Calculated properties

crystal, space group, case, theory, result, lab value
K₂HCl, No. 123, -, DFT-PBEsol, average Grüneisen parameter at 300 K 1.564; heat capacity at 300 K under constant pressure 94.84 J/(mol K); standard entropy at 298.15 K 141.80 J/(mol K), -
MgAgSb, No. 129, -, "PET-MAD, harmonic (on a structure that the potential relaxed and DFT didn't)", "MLIP ratio of the top to the bottom of the first phonon gap (1 if gapless) 1.04; MLIP zero-point energy E_ZPE 20.6 meV atom⁻¹; vibrational contribution to the entropy at T = 298 K (ML potential) 133.5 J/(mol K); constant-volume heat capacity C_V at 298 K (MLIP, harmonic approximation) 72.6 J/(mol K)", -
Rb₂K₂MgP₂, No. 166, element: K, "r2SCAN+rVV10, harmonic, at constant volume", harmonic phonon specific heat C_ph at 298 K using the r2SCAN functional 166.6 J/(mol K), -
Er₂Si₂O₇, No. 12, -, "PBEsol, harmonic", "ω_upper/ω_lower for the first phonon band gap (PBEsol, 1 if none) 1.04; harmonic ZPVE at the GGA-PBEsol level 81.0 meV atom⁻¹; vibrational entropy at 298 K (PBEsol) 199 J/(mol K); isochoric heat capacity at T = 298 K from harmonic lattice dynamics (DFT-PBEsol) 190 J/(mol K)", -
chalcopyrite AgGaSe₂, -, element: Ag, "a learned potential, harmonic, at constant volume, on a structure that the potential relaxed and DFT didn't", "constant-volume heat capacity C_V at 298 K (MLIP, harmonic approximation) 94.8 J/(mol K)", -
TaAs, No. 109, -, PET-OMAD-S (machine-learned potential), min. optical phonon freq. at Γ (imag. as negative) 120.8 cm⁻¹; average linear thermal expansion coefficient at 300 K 6.690 ppm/K; average Grüneisen parameter at 300 K 1.573; heat capacity at 300 K under constant pressure 46.86 J/(mol K); standard entropy at 298.15 K 61.64 J/(mol K), -
MoB, I41/amd, -, "r2SCAN, quasi-harmonic to first order, at constant pressure, with the electrons' part, if any", C_p(300 K) from r2SCAN 37.6 J/(mol K), "heat capacity = 39.4 J/(mol K) (polycrystal, 298.16 K, drop calorimetry)"
TlAg₅CdSe₄, No. 8, element: Tl, "PET-MAD, harmonic, on a structure that the potential relaxed and DFT didn't", MLIP ratio of the top to the bottom of the first phonon gap (1 if gapless) 1.12; MLIP zero-point energy E_ZPE 16.5 meV atom⁻¹; vibrational contribution to the entropy at T = 298 K (ML potential) 563 J/(mol K); average vibrational frequency of Tl from a machine-learning potential 32 cm⁻¹; average spring constant of thallium atoms from a machine-learned force field (MLFF) 14 N/m; √⟨u²⟩ per Cartesian direction for Tl at T = 0 K (machine-learned force field) 0.053 Å, -